Simulation summary

Within PET-OMAD-S (machine-learned potential), Zn₇Pd (Fm3̄m) is found to have a bulk modulus of 104 GPa.

C₁₈H₁₂F₄ (P1̄) (+2% uniaxial strain along [010]) was studied in HSE06+D3, where its lattice constant a equals 6.637 Å, its lattice constant b equals 7.445 Å, its lattice constant c equals 7.453 Å, its density equals 1.463 g/cm³, its mean distance to the nearest neighbour equals 1.165 Å and its shortest distance from C to its first shell of neighbours equals 1.079 Å. Measurements on C18H12F4 (P-1) find a = 6.752, b = 7.414, c = 7.515 Å (single crystal, 183 K, single-crystal X-ray diffraction, on the paper's own axes).

U₂Rb₂Se₅ (Cmce) was studied in r2SCAN+rVV10, where its energy above hull equals 0.0 meV/atom, its cohesive energy equals 4.59 eV/atom and its density equals 6.60 g/cm³.

Within SCAN+rVV10, Sn₂Co (I4/mcm) is found to have a computed band gap of 0.00 eV.